Computed values

Formula	Symmetry	Theory	Remark	Formation energy per atom [eV per atom]	observed
V3W5Cu2	P21/m	DFT (r2SCAN)	-	-0.05	-
PdAu2InSb	#156	DFT (LDA)	-	-0.14	-
parawollastonite-type cadmium metasilicate	-	DFT (LDA)	-	-2.41	formation enthalpy -1189 kJ/mol (monoclinic, 298 K)
YPt2Al	P63/mmc	DFT (r2SCAN)	-	-1.26	-
Y4Ir7Ge6	#229	BLYP	-	-0.81	-
CuPtAgAl	#216	RPA@r²SCAN	-	-0.32	-
HfZrTiN2	#8	DFT (LDA)	doubtful: it includes the strain energy of another functional's geometry	-1.80	-
Ca2Pt3Zn4In	#115	DFT (r2SCAN)	-	-0.67	-
Sr7Os4O19	C2/m	DFT (r2SCAN)	-	-2.21	-
ScAuPb	F-43m	DFT (LDA)	-	-0.68	-
K3HSe	#221	r²SCAN+rVV10	-	-0.88	-
FeOTe	#51	r²SCAN+rVV10	-	-0.79	-
sursassite (Mn2Al3Si3O11(OH)3)	-	DFT-PBEsol	-	-2.37	-
C4H5N3	#36	r²SCAN+rVV10	-	0.07	-
Y2RuZn	#123	DFT-PBEsol	-	-0.35	-
Cd2Si(P2O7)2	#15	DFT (r2SCAN)	-	-2.31	-
Mo2SiGe3	Amm2	WC	-	-0.30	-
Sr2Li2CoO2Se2	#139	DFT-PBEsol	-	-1.70	-
RbSnIO6	#182	DFT (r2SCAN)	-	-1.15	-
LuZrCo4	F-43m	DFT-PBEsol	-	-0.32	-
B8O	#8	DFT (r2SCAN)	-	-0.57	-
V3O5F	#31	DFT (r2SCAN)	-	-2.76	-
TaNi7As2	#139	DFT (r2SCAN)	-	-0.24	-
LaYAgAl	#99	DFT (r2SCAN)	-	-0.37	-
Mg4Mo2O9	#165	HSEsol	-	-2.43	-
RhGa3	Cmcm	DFT (r2SCAN)	-	-0.45	RhGa3 (P42/mnm): formation enthalpy -179 kJ/mol (by direct synthesis calorimetry)
CaIrAl6	P4/mmm	DFT (r2SCAN)	-	-0.47	-
Ag2SnTe3	#44	r²SCAN+rVV10	-	-0.12	-
La2AgZn16	R3m	DFT (r2SCAN)	-	-0.29	-
Pu2SeCl2	#166	r²SCAN+rVV10	-	-2.10	-
Y5W2C7	#65	DFT (r2SCAN)	-	-0.48	-
Zr3In	Pm-3n	DFT (r2SCAN)	-	-0.29	-